At the GGA-PBEsol level, nickeline (NiAs) (P63/mmc) (-1.5% uniaxial strain along [0001]) shows a V/N of 13.8 A^3/atom. As measured, unstrained NiAs (P63/mmc) has a volume of 14.07 Å³/atom (diffraction). At the PBE+D3 level, ordered Ga0.5Al0.5Sb (P-4m2) shows a V/N of 29.5 A^3/atom. At the GGA-PBE level, LaAl2Ge2 (R-3m) shows a V/N of 23.8 A^3/atom. Measurements on LaAl2Ge2 (P-3m1) find a volume of 22.43 Å³/atom (diffraction). According to vdW-DF2, Ga2PN (P-4m2) has a V/N of 17.5 A^3/atom. According to r²SCAN, Mn9ScSi6 (Amm2) has a V/N of 13.1 A^3/atom. According to r²SCAN, NbTa2CN2 (P3m1) has a V/N of 11.0 A^3/atom. At the HSE06 level, BiCs3 (Fm-3m) shows a V/N of 52.2 A^3/atom. At the LDA level, ordered NiSe0.5Te0.5 (P4mm) shows a V/N of 17.3 A^3/atom. According to r²SCAN, Li2SiF6 (R3) has a V/N of 9.9 A^3/atom. At the r²SCAN level, InHg2Ac (Fm-3m) shows a V/N of 27.8 A^3/atom. At the r2SCAN+rVV10 level, Sc2HfHg3C2 (P-3m1) shows a V/N of 17.6 A^3/atom. At the r2SCAN+rVV10 level, Ti5K2O8N2 (C2/m) shows a V/N of 12.1 A^3/atom. According to r²SCAN, CrMo(PO4)2 (C2/m) has a V/N of 11.0 A^3/atom. At the GGA-PBE level, hexagonal La2O2S (P-3m1) shows a V/N of 20.0 A^3/atom. In the lab, it shows a volume of 19.70 Å³/atom (diffraction). At the GGA-PBEsol level, α-CoNaO2 (+0.5% biaxial strain in the (0001) plane) shows a V/N of 9.4 A^3/atom. At the GGA-PBE level, SnCuU (P6_3/mmc) shows a V/N of 20.2 A^3/atom.